BaSb2F12 (space group P-1) / HSE06 with spin-orbit coupling / HSE06 VBM valley splitting: 0.000 meV
PtSnS (space group Pca2_1) / r²SCAN+rVV10 / magnetic moment per atom: 0.00 μ_B/atom
CaMg2Bi2 (space group P-3m1) / PBE / atomic volume: 30.6 Å³ per atom; vs experiment: volume 29.76 Å³/atom (diffraction)
delafossite AgScO2 (space group R-3m) / HSE06 / calculated direct band gap: 4.16 eV
Na7Bi3O10 (space group P-1) / r²SCAN+D3 / mass density: 5.96 g/cm3 / signed distance to the hull of all other phases (positive above): 32 meV atom⁻¹
ScAu4 (space group I4/m) / PET-OMAD-S (machine-learned potential) (remark: without LO-TO splitting) / top zone-centre optical mode: 218 cm-1
Ca3La2O6 (space group C2/m) / r2SCAN / mass density: 4.48 g/cm3 / signed distance to the hull of all other phases (positive above): 137 meV atom⁻¹ / cohesion energy: 6.13 eV atom⁻¹
SrAu2 (space group Imma) / PBEsol with the coupling to phonons / linear specific heat coefficient: 2.64 mJ/(mol K²)
ordered Na0.5Li0.5AsSe2 (space group Pc) / r²SCAN+rVV10 / atomic volume: 23.9 Å³ per atom
potassium bismuth sulfide (space group R-3m) / PBEsol / Hill-averaged shear modulus GH: 24.57 GPa / isotropic Young's modulus in the Voigt–Reuss–Hill (VRH) scheme: 61.70 GPa / elastic modulus C11: 81.06 GPa / elastic modulus C12: 22.76 GPa / elastic modulus C13: 26.79 GPa
rubidium calcium hydride (space group Pm-3m) / r2SCAN / frequency of the highest optical mode at q = 0 neglecting LO–TO splitting: 1125 cm-1 / lowest optic-mode frequency ω_opt,min: 106 cm-1 / H vibrational wavenumber (in phase with its own images): 737 cm-1
alpha-boron suboxide, biaxially strained by -2% in the (0001) plane / PBEsol / strain energy Es: 13.71 meV atom⁻¹ / half-trace of the in-plane stress tensor (compression negative): -15.26 GPa
cubic rhenium trioxide / PBEsol / atomic volume: 13.4 Å³ per atom; vs experiment: volume 13.02 Å³/atom (diffraction)
Zn2GeP2Cl2 (space group C2), 2D sheet, 1-layer slab / revPBE+D3(BJ) / cleaving energy: 0.56 J m-2
LiSrTa2O6(OH) (space group Ama2) / HSE06 with spin-orbit coupling / conduction-band-edge spin splitting calculated with HSE06: 0.000 meV / Eg (HSE06+SOC): 3.86 eV / HSE06 spin splitting at the valence band maximum: 0.000 meV / αR (CBM, HSE06): 0.02 eV Å / linear spin-splitting coefficient at the valence band maximum (HSE06): 0.01 eV Å / offset of the smallest direct gap above the band gap from the HSE06 hybrid functional with spin-orbit interaction: 0.00 eV
NbAlC (space group P4/nmm) / PBE / mean density of states in a window of roughly ±0.2 eV centred on EF: 0.455 states/eV per atom